Simulation summary

Sn2Pb5Se7 (space group #71), Immm-type order, 48% pairs of dissimilar atoms; SOGGA11; V/N 27.6 Å^3/atom
Cs2O2 (cesium peroxide) (space group #71); r²SCAN; V/N 26.3 Å^3/atom; vs experiment: volume 26.11 Å³/atom (diffraction)
Al(C4O4)(OH)·3H2O (space group P-1); r2SCAN+rVV10; elastic shear modulus 12.8 GPa; Young modulus 33.9 GPa; Poisson coefficient 0.33; volumetric mass density 1.93 g/cm3; bulk modulus 21.8 GPa; universal elastic anisotropy index 5.1
PdYCeSe3 (space group #63); HSE; theoretical lowest direct bandgap 1.14 eV
Nb2WC2Si (space group #194); r²SCAN; V/N 12.7 Å^3/atom
HgSr2AsP (space group #36); r2SCAN+rVV10 shifted to the HSE06 gap; theoretical onset energy in excess of the band gap Eg 0.23 eV; direct absorption edge (α = 10 μm⁻¹) 1.92 eV; direct contribution to the absorption coefficient at 589 nm 12 per μm; ideal PCE at 0.5 μm absorber thickness (direct transitions only) 23.6 %
orthorhombic calcium tin oxide; r²SCAN; electron effective mass along [100] 0.39 mₑ; electron effective mass along the b axis 0.43 mₑ; effective electron mass in the c direction 0.45 mₑ
ZnAu2AgMg (space group #11); r²SCAN; mean interband ε″ (800–2500 nm) 50
CaLaCoO4 (space group I4mm); r2SCAN with spin–orbit coupling; spin-orbit split-off energy 0.060 eV; valence-band spin-splitting energy 8 meV; spin splitting ΔCB 0.00 meV
Ag8Sc (space group #139); r²SCAN; ρλ figure of merit along the worst transport axis 14.5 ×10⁻¹⁶ Ω m²
WMoTe4 (space group Cmm2); r2SCAN+rVV10 shifted to the HSE06 gap; n (E ∥ a, λ = 589 nm) 4.95; refractive index along the b axis at 589 nm 3.85; refractive index at 589 nm for light polarized along c 4.82
low-temperature Ag7PS6 argyrodite; r²SCAN; single-crystal elastic constant C11 65.1 GPa; single-crystal elastic constant C12 41.2 GPa; single-crystal elastic constant C44 15.4 GPa